pentatitanium trisilicide (space group I4/mcm, no. 140) by r²SCAN -> shear elastic modulus 92.2 GPa, tensile modulus 227 GPa, transverse contraction ratio 0.23, density 4.37 g/cm^3, bulk modulus −V(∂P/∂V) 139 GPa, universal elastic anisotropy (AU) 0.31; vs experimental value: Ti5Si3 (P63/mcm): shear modulus 96 GPa (single crystal, Hill average of elastic constants measured by resonance), Young's modulus 234 GPa (single crystal, Hill average of elastic constants measured by resonance), bulk modulus 140 GPa (single crystal, Hill average of elastic constants measured by resonance); Ti5Si3 (hexagonal D88 (Mn5Si3 type), P63/mcm): Poisson's ratio 0.22 (single crystal, derived from measured single-crystal elastic constants); Ti5Si3 (hexagonal, P63/mcm): density 4.32 g/cm³ (X-ray density)
C₅H₆MnN₈ (space group Fdd2, no. 43) by r²SCAN+rVV10 shifted to the HSE06 gap -> refractive index extrapolated to infinite wavelength 1.86, clamped-ion dielectric permittivity ε(∞) 3.47, real part of the complex refractive index at 589 nm 1.96, long-wavelength birefringence 0.374, birefringence (λ = 589 nm) 0.408, E_onset (direct absorption, α = 1/μm) 2.21 eV
MgBa₄Si₂N₆ (space group Fddd, no. 70) by r²SCAN -> shortest Si–N bond length 1.74 angstrom, shortest Mg–N bond length 2.17 angstrom, shortest Ba–N bond length 2.64 angstrom
thorium osmium phosphide ThOs₂P₂ (space group P3₂21, no. 154) by r²SCAN+rVV10 -> density 12.52 g/cm^3, E_hull (compound itself excluded from the hull) 6 meV/atom, cohesive energy of the solid 7.03 eV/atom
Ni(111) on Bi2O3(−101) (bismite structure) by r²SCAN+rVV10 with HSE06 band edges -> Schottky barrier to the conduction band 1.46 eV
silicon, cobalt–germanium complex (Coᵢ–Ge_Si) by r²SCAN -> pairing energy for (Ge_Si–Coᵢ)⁺ from Ge_Si⁰ + Coᵢ⁺ (energy cost of separating the pair) -0.02 eV
MoTl₂I₂Cl₄ (space group C2/m, no. 12) by r²SCAN+U+rVV10 -> energy above the convex hull 72 meV/atom, density 5.46 g/cm^3, formation energy per atom including spin-orbit coupling -0.902 eV/atom
GaInSSe₂ (space group Cc, no. 9), -1% biaxial strain in the (010) plane by PET-MAD-S 1.6 (machine-learned potential) -> atomic volume 26.0 Å3/atom
cubic double perovskite MoZnSr₂O₆ by r²SCAN -> highest zero-field quadrupole resonance frequency of the O nuclei 0.352 MHz
C10H10ClNO3 (space group P-1) by r²SCAN+rVV10 -> energy above the convex hull 187 meV/atom, cohesive energy of the solid 4.97 eV/atom, density 1.58 g/cm^3
Sr₃Sb₂O₈ (space group R3̄m, no. 166) by G0W0+BSE -> binding energy of the lowest zero-momentum exciton 0.906 eV, index of refraction n at a wavelength of 589 nm accounting for electron-hole attraction 1.856
Cs2Te5 (space group Cmcm) by r²SCAN+rVV10 (remark: without LO-TO splitting) -> highest optical phonon frequency at Γ 171 cm^-1